Table 5. First ionization potential of some elements
Element	IE (eV)
lutetium	5.43
hafnium	6.83